Simulation summary

| Crystal | Symmetry | Case | Functional | Remark | Result | experiment |
|---|---|---|---|---|---|---|
| zircon-type ytterbium phosphate | - | - | LAK | - | volume 11.8 Å³ per atom | volume = 11.52 Å³/atom (diffraction) |
| tetragonal CuPdLa$_2$As$_2$O$_2$ | No. 115 | - | r²SCAN | - | quadrupole coupling size (Cu) 6.04 MHz; highest NQR line (Cu) 3.02 MHz; field gradient Vzz (As) -5.60 ×10²¹ V/m²; field gradient's asymmetry (As) 0.17; quadrupole coupling size (As) 42.1 MHz; highest NQR line (As) 21.1 MHz | - |
| SrNiF5 | P212121 | - | r2SCAN+U | - | theoretical least direct gap 1.24 eV | - |
| orthorhombic RuP$_2$(010)/tetragonal YPO$_4$(110) | - | - | r2SCAN+rVV10 | - | work of separation 1.45 J/m²; shortest distance across 2.35 Å; interface dipole -0.00221 eV | - |
| orthorhombic Ru$_3$Mo$_5$ | No. 65 | - | HSE | - | bulk modulus 292 GPa | - |
| orthorhombic PtSi$_2$ | No. 58 | Ir replacing Pt, sublattice concentration 1/8 | r²SCAN | - | substitution energy -0.01 eV | - |
| IrZn2Al | I4/mmm | - | r²SCAN | - | electrons per atom (filled shells, Ir 5d) 8.5; band centre from the Fermi level (filled shells, Ir 5d) -3.01 eV; electrons per atom (filled shells, Zn 3d) 9.9; band centre from the Fermi level (filled shells, Zn 3d) -7.87 eV; electrons per atom (filled shells, Al 3p) 2.7; band centre from the Fermi level (filled shells, Al 3p) -4.96 eV | - |
| orthorhombic ordered SnPbS$_{1.5}$Se$_{0.5}$ | No. 47 | - | r2SCAN+SOC | - | formation energy -0.47 eV per atom | - |
| Al4N2PAs | P3m1 | - | PET-OMat-S (machine-learned potential) | - | lowest optical phonon at the zone centre (negative if imaginary) 75.55 cm⁻¹ | - |
| tetragonal Y$_3$PSb$_2$ | No. 139 | (100) surface plane, slab thickness = 6.3 Å | LDA | - | work function 4.11 eV | - |
| tetragonal Ga$_4$Re$_3$MnSi$_4$ | No. 107 | - | r²SCAN | without LO-TO splitting | highest zone-center phonon frequency 450 cm⁻¹ | - |
| cubic Zr$_3$GeO$_8$ | No. 215 | - | HSE | - | shear modulus (Hill average) 101.1 GPa; Young's modulus (Hill average) 266.0 GPa; Poisson's ratio (Hill average) 0.316; longitudinal speed of sound in a polycrystal 7.834 km/s; transverse speed of sound in a polycrystal 4.065 km/s; elastic Debye temperature 614.1 K | - |
| delta-SnAu | No. 194 | -2% (0001) biaxial strain | LDA (VWN) | - | density of states within about 0.2 eV of the Fermi level 0.333 states/eV per atom; mean Fermi velocity 11.59 10⁵ m/s | - |
| tetragonal Pd$_2$BaH$_4$ | No. 88 | - | r²SCAN | - | volume 12.6 Å³ per atom | - |
| silicon-selenium glass (43 at.% Si and 57 at.% Se) | - | - | r2SCAN with HSE06's shift | a learned potential made the glass; this method failed a lab check: Tauc gap, between like materials | theoretical Tauc gap 2.255 eV | - |
| orthorhombic Bi$_2$Ca$_5$Sb$_2$ | No. 64 | - | r2SCAN+rVV10 | - | states at the Fermi level per eV per atom of its element (Ca 3d) 0.14; states at the Fermi level per eV per atom of its element (Bi 6s) 0.003; states at the Fermi level per eV per atom of its element (Bi 6p) 0.11; states at the Fermi level per eV per atom of its element (Sb 5s) 0.050; states at the Fermi level per eV per atom of its element (Sb 5p) 0.38 | - |
| trigonal CdAgLaSb$_2$ | No. 156 | at 2 gigapascals | PET-OMat-S+D3(BJ) (machine-learned potential) | - | lowest optical phonon at the zone centre (negative if imaginary) 46.12 cm⁻¹ | - |
| monoclinic InZn$_2$SbO$_6$ | No. 15 | - | r2SCAN shifted to the HSE06 gap | - | refractive index at long wavelengths 1.88; electronic permittivity 3.52; refractive index at 589 nm 1.93; birefringence at long wavelengths 0.018; birefringence at 589 nm 0.017; Abbe number 20 | - |
| Sr2MgAsP | Cmc21 | - | r2SCAN with spin–orbit coupling | - | valence split off energy 0.11 eV; valence spin splitting 6 meV; valence spin splitting coefficient α 0.31 eV Å; conduction spin splitting 0.00 meV | - |
| Si:H glass (95 at.% Si and 5 at.% H, density 2.404 g/cm³) | - | - | r2SCAN+rVV10 | a learned potential made the glass | Young's modulus 118.776 GPa; mean bond length 2.336 Å; formation energy 0.265 eV/atom; pressure 3.342 GPa | - |
| monoclinic MnCu$_2$Na$_2$Te$_4$ | No. 12 | - | r²SCAN | - | net magnetic moment 0.41 μB per atom | - |
| In$_{20.2}$Sn$_{16.5}$O$_{63.3}$ glass | - | - | r2SCAN+rVV10 | a learned potential made the glass | harmonic heat capacity (100 K) 0.160 J/(g K); harmonic heat capacity (150 K) 0.234 J/(g K); harmonic heat capacity (200 K) 0.291 J/(g K); harmonic heat capacity (250 K) 0.334 J/(g K); harmonic heat capacity (300 K) 0.365 J/(g K); harmonic heat capacity (400 K) 0.403 J/(g K) | - |
| Fm-3m TiN(100) on Fm-3m MgO(100) | - | - | r2SCAN+rVV10 with HSE06 band edges | this method failed a lab check: a barrier's change between two metals on one substrate | electron barrier 1.95 eV; hole barrier 4.74 eV | - |
| tetragonal InCd$_2$AgSe$_4$ | No. 121 | F replacing Se, growth conditions giving the lowest defect formation energy | r2SCAN+rVV10 with HSE06 band edges | further charges may be stable | formation energy with Fermi level in mid gap 1.25 eV | - |
| valentinite (antimony trioxide) | - | Te replacing Sb, growth conditions giving the lowest defect formation energy | r2SCAN with HSE06 band edges | - | formation energy with Fermi level at valence band top (charge +1) -0.72 eV; formation energy with Fermi level at valence band top (charge -1) 3.63 eV; formation energy with Fermi level at valence band top (charge -2) 5.78 eV; formation energy with Fermi level at valence band top (charge -3) 7.66 eV | - |
| MgRhGe2 | Cmcm | - | r²SCAN | - | absorption of a small sphere in water (400 to 700 nm) 14 μm²/μm³; absorption of a small sphere in water (700 to 1350 nm) 5.1 μm²/μm³ | - |
| orthorhombic P2 S7 U1 | Fddd | T = 600 K | r2SCAN+rVV10 | - | cubic forces at classical thermal displacements percent of harmonic 23; four phonon percent of heat carrying phonons scattering 13; tunnelling percent of conductivity 21 | - |
| rhombohedral Al$_3$Ni$_4$Sc | No. 166 | - | r²SCAN | - | nearest neighbours (Ni–Al) 2.45 Å; nearest neighbours (Sc–Ni) 2.58 Å | - |
| Sr2MgSb2 | Cmc21 | Ni on Mg's site, in the growth that favours it most | r2SCAN+rVV10 with HSE06 band edges | - | formation energy with Fermi level in mid gap 1.13 eV | - |
| hexagonal InNiY | No. 189 | - | r²SCAN | - | resistivity at 300 K (a) 72 μΩ cm; resistivity at 300 K (c) 28 μΩ cm | - |
| NbNi2Al5 | I4/mmm | (101) surface, no spin | r2SCAN+rVV10 | - | surface energy 2.00 J/m² | - |
| Co5Ni | P4/mmm | - | HSE | - | theoretical band gap 0.00 eV | - |